Calculated properties

Au₇P₁₀I in #162 by DFT-r2SCAN => incompressibility 92 GPa
Ca₂MnZnSb₂F₂ in #115 by DFT-r2SCAN => largest local moment 4.00 μB, magnetisation μ0M 0.00 T, energetic preference for ferromagnetism over the lowest-lying alternative ordering -221 meV per magnetic atom
lithium pertechnetate in #13, no spin by DFT-r2SCAN => ΔHf -1.70 eV per atom
NbPCl in #187, at 6 GPa by PBE+D3(BJ) => volume strain εV -8.285 %
cubic cadmium sulfide in #216, at 1 GPa by DFT-PBEsol => volume 24.2 Å³ per atom [observed: CdS (F-43m) at ambient pressure: volume 24.81 Å³/atom (diffraction)]
CaFe₂N₃ in #36 by DFT-r2SCAN => density 4.30 g/cc, cohesive energy (E_coh) 4.74 eV per atom, DOS at the Fermi level 0.337 per eV per atom
Sr₃MnN₃ in #176, wavelength: 800, thickness: 10 by r²SCAN, from the optical spectrum => plasma frequency of the Drude term 1.63 eV
RbBa(CO₃)F in #44 by DFT-r2SCAN => net spin moment 0.00 μB/atom
MgBe₄BN₂ in #166 by DFT-PBE => G-modulus 116 GPa, E-modulus 282 GPa
zinc-blende aluminum phosphide in #216, -3% biaxial strain in the (001) plane by DFT-PBEsol => density 2.431 g/cc, nearest-neighbor distance averaged over all atoms 2.345 Å, shortest Al–X distance (X in the first shell) 2.345 Å, first-shell Al bond distance (max.) 2.345 Å, strain perpendicular to the (001) plane 2.982 % [observed: unstrained AlP (cubic, F-43m): density 2.4 g/cm³ (300 K)]
LiMg3In2 in P4/mmm by DFT-r2SCAN => density 3.93 g/cc, formation energy ΔEcp relative to the most competing phases 47 meV/atom, cohesive energy (E_coh) 2.07 eV per atom, DOS at the Fermi level 0.36 per eV per atom
bcc molybdenum by PET-OMAD-S (machine-learned potential) => Hill shear modulus 92.32 GPa, Young's modulus (Voigt–Reuss–Hill average) 247.5 GPa, stiffness matrix element C11 425.0 GPa, stiffness matrix element C12 175.3 GPa, stiffness matrix element C44 75.31 GPa, Γ-point frequency of the computational cell's topmost phonon branch 218.7 cm^-1 [observed: shear modulus 125.6 GPa (bcc, polycrystal, 298 K), Young's modulus 324 GPa (bcc), C11 465 GPa (bcc, single crystal), C12 179 GPa (single crystal), C44 110 GPa (bcc)]